Calculated properties

Formula & Symmetry & Method & B$_0$ [GPa] & experimental value \\
\hline
LaSn3 & Cmcm & r²SCAN & 56 & LaSn3 (Pm-3m): bulk modulus = 51.5 GPa (295 K, from elastic constants of the neutron phonon dispersion) \\
cesium copper oxide (CsCuO) & No. 63 & r2SCAN+U & 23 & - \\
ordered NaBr$_{0.75}$I$_{0.25}$ & No. 121 & GGA-PBEsol & 13 & - \\
TiWC2 & P63/mmc & r²SCAN & 333 & - \\
lithium barium indium antimonide (LiBaInSb$_2$) & No. 119 & PET-OMat-S (machine-learned potential) & 32 & - \\
Mn2CrO6 & P42/mnm & r²SCAN & 259 & - \\
intermetallic KIn$_4$ & No. 139 & r²SCAN & 32 & - \\
intermetallic Ta$_7$Mo & No. 65 & r²SCAN & 210 & - \\